Q: What does PET-OMAD-S (machine-learned potential) give for low quartz (silicon dioxide) (under biaxial strain of +1.2% in the (0001) plane)?
A: The κl,avg (300 K) is 4.817 W/mK, the lattice contribution to the thermal conductivity normal to the c axis at 300 K is 3.899 W/mK, the lattice thermal conductivity in the c direction at 300 K is 6.652 W/mK and the lattice thermal conductivity (κxx + κyy + κzz)/3 at 300 K with one isotope per element is 4.825 W/mK.
In the lab, unstrained SiO2 (P3121) shows a thermal conductivity of 6.21 W/(m K) (single crystal, in the basal plane, 300 K, TPRC recommended value from compiled measurements). In the lab, unstrained SiO2 (quartz, P3121) shows a thermal conductivity of 8.8 W/(m K) (283 K, soil constituent). In the lab, unstrained SiO2 (α-quartz, P3121) shows a thermal conductivity of 10.4 W/(m K) (single crystal, along c, 300 K).

Task: estimate the DFT-LDA result for tetragonal CdSnO₂ [P4/nmm, tetragonal] (pressurized to 0.5 GPa).
Answer: computed minimum direct band gap 1.377 eV

Task: estimate the r2SCAN+rVV10 result for rock-salt LaTe [Fm-3m].
Answer: D_calc 6.56 g/cc, signed distance to the hull of all other phases (positive above) -109 meV per atom, energy of cohesion 5.21 eV atom⁻¹ and N(EF) 0.69 per eV per atom
In experiments on LaTe (Fm-3m), the density is 6.68 g/cm³ (cubic, theoretical density).

Task: estimate the r2SCAN meta-GGA result for rhombohedral Lu₃Ta₂N₅ [R3̄m, rhombohedral].
Answer: magnetization M 0.00 μB per atom

Task: estimate the HSE06 hybrid DFT result for Ru2Sb2TeS [P21].
Answer: computed Eg 1.35 eV

Q: What does DFT (PBE) give for tetragonal NiCuSn [I4mm, tetragonal]?
A: The density of electronic states g(E) within roughly 0.2 eV on either side of the Fermi level is 0.383 states/eV per atom and the mean Fermi speed is 7.255 10⁵ m/s.

Task: estimate the r2SCAN meta-GGA result for rhombohedral Li₂Pb₂Te₃ [R3̄m, rhombohedral].
Answer: V/N 30.1 Å³ per atom

Task: estimate the DFT (PBEsol) result for hexagonal ZrBeB [P6₃/mmc, hexagonal].
Answer: resistivity ρ at 300 K 14.4 μΩ·cm

Task: estimate the r2SCAN+D4 result for triclinic AuTeBr₇ [P1̄, triclinic].
Answer: D_calc 4.73 g/cc and signed distance to the hull of all other phases (positive above) 14 meV per atom

Q: What does r2SCAN meta-GGA give for tetragonal GeSi₃ [P4̄m2, tetragonal] (under biaxial strain of +2.4% in the (110) plane)?
A: The V/N is 21.3 Å³ per atom.

Q: What does DFT (PBEsol) give for rhombohedral NaTiSe₂ [R3̄m, rhombohedral]?
A: The V/N is 20.3 Å³ per atom.

Task: estimate the r2SCANh result for orthorhombic AgCdBS₃ [C222₁, orthorhombic].
Answer: signed distance to the hull of all other phases (positive above) 44 meV per atom

Q: What does DFT-LDA give for 2H-tin(IV) sulfide [P3̄m1, trigonal] (under biaxial strain of -1% in the (0001) plane)?
A: The lowest ω_opt(Γ) (< 0 if imaginary) is 209.3 cm-1.

Q: What does PBE+D3(BJ) give for trigonal HfTi₄Se₁₀ [P3̄m1, trigonal] (pressurized to 4.5 GPa)?
A: The lattice constant a is 3.454 Å, the cell parameter along the c axis is 28.33 Å, the D_calc is 6.580 g/cc, the average nearest-neighbour interatomic distance is 2.540 Å, the shortest Hf nearest-neighbour distance is 2.614 Å and the distance from hafnium to the furthest atom in its first coordination sphere is 2.614 Å.

Task: estimate the r2SCAN+rVV10 result for trigonal TlAu₃Te₂ [P3̄m1, trigonal].
Answer: E_f -0.04 eV atom⁻¹

Task: estimate the DFT (PBEsol) result for the (100) surface plane of orthorhombic SiGe [Iba2, orthorhombic] (film thickness: 6.8 Å, termination: H).
Answer: computed Eg 0.50 eV
As measured, Si0.5Ge0.5 (alloy, amorphous) has an optical gap of 1.43 eV (film, hydrogenated a-Si,Ge:H, about 50 at.% Ge, magnetron sputtered, Tauc plot).